Simulation summary

TaMoS4 (space group P3m1) / rev-vdW-DF2 / theoretical electronic band gap 0.00 eV
potassium palladium germanide KPdGe (space group P4/nmm) / r2SCAN / theoretical electronic band gap 0.00 eV
Ag2AlSiO4 (space group P1) / r2SCAN / theoretical electronic band gap 0.71 eV
SrHgGeSe4 (space group Ama2) / HSE06 / theoretical electronic band gap 1.98 eV; vs measured: optical gap = 2.42 eV (at an unstated temperature)